Crystal, Symmetry, System, Functional, Remark, Result, observed
IrBiAs, P21/c, -, GW (G0W0@HSE06), -, quasiparticle weight at valence top 0.80; quasiparticle weight at conduction bottom 0.78, -
SSe3SiSn, P3m1, -, rVV10, -, hole mass (harmonic mean over directions) 0.714 m_e; shear modulus (Hill average) 20.17 GPa; Young's modulus (Hill average) 51.19 GPa; elastic constant C11 114.1 GPa; elastic constant C12 34.72 GPa, -
Ga3Ge2Y3Zn, P31m, "neutral missing Ge atom (V_Ge), 27-atom simulation cell", r²SCAN, -, density of states within about 0.4 eV of the Fermi level 0.399 states/eV per atom, -
ZnAlF5·2H2O, Imma, -, r²SCAN, -, "rms displacement at 298 K (O, a) 0.111 Å; rms displacement at 298 K (O, b) 0.227 Å; rms displacement at 298 K (O, c) 0.113 Å; rms displacement at 298 K (H, a) 0.147 Å; rms displacement at 298 K (H, b) 0.224 Å; rms displacement at 298 K (H, c) 0.170 Å", -
InSb2Sc, P3m1, -, r2SCAN+rVV10, -, net moment 0.00 μB/atom, -
In2LaZn2, I4/mmm, -, r²SCAN, -, nearest neighbours (Zn–Zn) 2.40 Å; nearest neighbours (Zn–In) 2.77 Å; nearest neighbours (La–Zn) 3.36 Å, -
Bi3(TeO6)(BO3), P63, -, DFT-LDA, -, lattice constant a 8.710 Å; lattice constant c 5.711 Å, "a = 8.751, c = 5.898 Å (293 K, diffraction)"
As2CuGa3Se2, P-4m2, "(114) surface, As2CuGa3Se2 termination above As2CuGa3Se2", r²SCAN, -, outer atoms move out from slab middle (As) 0.25 Å; outer atoms move out from slab middle (Cu) -0.56 Å, -
GeHg7S32Zn24, Cm, -, r2SCANh, -, theoretical band gap 1.70 eV, -
CuGe, P6_3/mmc, -, r²SCAN, -, resistivity rise at 300 K 0.35 % per K; resistivity at 77 K 2.0 μΩ cm; resistivity of 8nm wire along best of three axes at 300 K 19 μΩ cm; current weighted mean free path at 300 K 8.2 nm; Drude lifetime at 300 K 6.6 fs; electronic thermal conductivity by Wiedemann Franz at 300 K 74 W/(m K), -
GeMnTi, P-62m, -, revTPSS, -, volume 13.4 Å³/atom, -
ordered SrGa0.75Al0.25, Pmm2, -, r²SCAN, -, shear modulus 17.6 GPa; Young's modulus 44.5 GPa; Poisson ratio 0.26; density 3.83 g/cm³; hydrostatic bulk modulus 30.7 GPa; universal anisotropy index 1.4, -
B3BiF12, P6_3/m, holes, r2SCAN + spin-orbit coupling, "The holes are so heavy that they may hop rather than move in bands, which the calculation assumes", Seebeck coefficient at 600 K (doping 1e+18 per cm³) 812 μV/K; Seebeck coefficient at 600 K (doping 1e+19 per cm³) 613 μV/K; Seebeck coefficient at 600 K (doping 1e+20 per cm³) 415 μV/K; Seebeck coefficient at 600 K (doping 1e+21 per cm³) 213 μV/K, -
O2TeY2, P-3m1, -, r²SCAN, -, shear modulus 61.7 GPa; Young's modulus 154 GPa, -
Al2Ga4O9, P-3c1, -, r²SCAN, -, bulk modulus 242 GPa, -
AsCs4O3, R-3m, (0001) surface, r2SCAN+rVV10, -, work function 2.20 eV, -
DyTaO4, P2/c, -, HSE, 4f levels left out, theoretical least direct gap 6.15 eV, -
Cu2InSn4, R-3m, -, r2SCAN+SOC, -, volume 22.9 Å³/atom, -
Ag2CdGeS4, Pmn21, "Al on Ge's site, in the growth that favours it most", r2SCAN with HSE06 band edges, further charges may be stable, formation energy with Fermi level at valence band top (charge +1) 1.14 eV; formation energy with Fermi level at valence band top (charge 0) 1.17 eV; formation energy with Fermi level at valence band top (charge -1) 1.17 eV, -
"Ge–Te–Se glass (6 at.% Ge, 78 at.% Te and 16 at.% Se)", -, -, r2SCAN with HSE06's shift, -, refractive index at 1550 nm 4.546, -
tetragonal BaSrTi2O6 (100) [perovskite (110)] covered by cubic LaSn3 (110), -, -, r2SCAN+rVV10 with HSE06 band edges, this method failed a lab check: a barrier's change between two metals on one substrate, electron barrier 0.0770 eV; hole barrier 3.23 eV, -
Ca2NbO6Y, P2_1/c, conduction-band electrons, HSE06 + spin-orbit coupling, -, Seebeck coefficient at 300 K (doping 1e+18 per cm³) -517 μV/K; Seebeck coefficient at 300 K (doping 1e+19 per cm³) -323 μV/K; Seebeck coefficient at 300 K (doping 1e+20 per cm³) -164 μV/K; Seebeck coefficient at 300 K (doping 1e+21 per cm³) -101 μV/K, -
Rh3Sc2Zn, P-3m1, -, r²SCAN, -, volume 15.3 Å³/atom, -
GaSiO3, P-31m, "(11-20) surface, 9.4 Å film", HSE, -, surface energy 1.19 J/m2, -
trigonal HfS2 (0001) covered by fluorite-type PrH2 (110), -, -, r2SCAN+rVV10 with HSE06 band edges, this method failed a lab check: a barrier's change between two metals on one substrate; 4f levels left out, electron barrier 0.222 eV; hole barrier 1.62 eV, -
InB3O6, C2, electrons, HSE06 + spin-orbit coupling, -, Seebeck coefficient at 600 K (doping 1e+18 per cm³) -520 μV/K; Seebeck coefficient at 600 K (doping 1e+19 per cm³) -324 μV/K; Seebeck coefficient at 600 K (doping 1e+20 per cm³) -145 μV/K, -
TaAlGeOx glass (Ta:Al:Ge = 60:24:16), -, -, r2SCAN+rVV10, a learned potential made the glass, harmonic heat capacity (500 K) 0.424 J/(g K); harmonic heat capacity (600 K) 0.441 J/(g K), -
C4H4O2, P2_1, -, r2SCAN+rVV10, -, nearest neighbours (H–O) 1.01 Å; nearest neighbours (C–H) 1.09 Å; nearest neighbours (C–C) 1.21 Å; nearest neighbours (C–O) 1.23 Å, -
Cu2S2TeZr, C2/m, -, r²SCAN, -, elastic constant (C44) 16.2 GPa; elastic constant (C55) 19.2 GPa; elastic constant (C66) 19.1 GPa; elastic constant (C15) 15.9 GPa; elastic constant (C25) 7.7 GPa; elastic constant (C35) 8.6 GPa, -
C19H13BrO2, P2_1, -, r2SCAN+rVV10, -, theoretical least direct gap 2.88 eV, -
V5WMn4, P4/mmm, -, r²SCAN, -, "electrons per atom (filled shells, V 3d) 3.9; band centre from the Fermi level (filled shells, V 3d) -1.87 eV; electrons per atom (filled shells, W 5d) 5.1; band centre from the Fermi level (filled shells, W 5d) -2.46 eV; electrons per atom (filled shells, Mn 3d) 5.8; band centre from the Fermi level (filled shells, Mn 3d) -2.42 eV", -
HfPtRh2, P4/mmm, -, HSE12, without LO-TO splitting, top optical phonon 225 cm-1, -